First-principles data

## rhombohedral TiV2B6 (space group #166)
LAK results
remark: doubtful: it includes the strain energy of another functional's geometry
enthalpy of mixing ΔH_mix from the P6/mmm end members TiB2 and VB2: 7.979 meV per atom

## monoclinic Sb2Te2O11 (space group #15)
r²SCAN results
average volume per atom: 11.5 Å3/atom

## orthorhombic BaCuSn2 (space group #63)
r²SCAN, from the optical spectrum results
Drude plasma energy ħω_p: 4.18 eV

## tetragonal BaCu2As2 (space group #139)
PBEsol results
calculated density: 6.97 g/cc
N(EF): 0.46 per eV per atom

## monoclinic Cr2Ta4O13 (space group #12)
PBE results
magnetic moment per atom: 0.32 Bohr magnetons per atom

## monoclinic BaSi3P2S4 (space group #4)
r²SCAN+rVV10 results
average volume per atom: 22.2 Å3/atom

## LiNbO3-type MnTiO3
r²SCAN+U+rVV10 results
average volume per atom: 10.7 Å3/atom
experiment: MnTiO3 (R-3): volume = 10.89 Å³/atom (diffraction)

## cubic WBe5 (space group #216)
r²SCAN results
calculated density: 6.73 g/cc
energy relative to competing phases: 343 meV per atom
atomisation energy per atom: 4.33 eV per atom
N(EF): 0.48 per eV per atom

## trigonal Ti3Se4S2 (space group #164)
PBEsol results
E_form: -1.21 eV per atom

## monoclinic PdAu2Cl4 (space group #12)
r²SCAN+rVV10 results
E_form: -0.46 eV per atom

## rhombohedral InTaO3 (space group #146)
r²SCAN results
average volume per atom: 14.9 Å3/atom

## trigonal Cu3Zn4S6 (space group #156)
r²SCAN results
magnetic moment per atom: 0.00 Bohr magnetons per atom

## monoclinic TaTiMo2 (space group #10), cell parameters taken from TaWMo2
PBEsol results
electron-phonon coupling strength λ: 0.838
300 K electron mean free path: 3.691 nm

## orthorhombic TaC2O4 (space group #69)
r²SCAN+rVV10 results
lowest optic-mode frequency ω_opt,min: -137 1/cm
max. Gamma-point phonon frequency (incl. LO/TO splitting): 1847 1/cm

## cubic Li2ScIn (space group #225)
r²SCAN+rVV10 results
calculated density: 4.05 g/cc
energy relative to competing phases: 18 meV per atom
atomisation energy per atom: 2.84 eV per atom
N(EF): 0.24 per eV per atom

## SrPd2Al3 (space group P6/mmm)
r²SCAN results
r2SCAN electron-phonon resistivity at 300 K in the lowest-resistivity direction: 14.95 μΩ-cm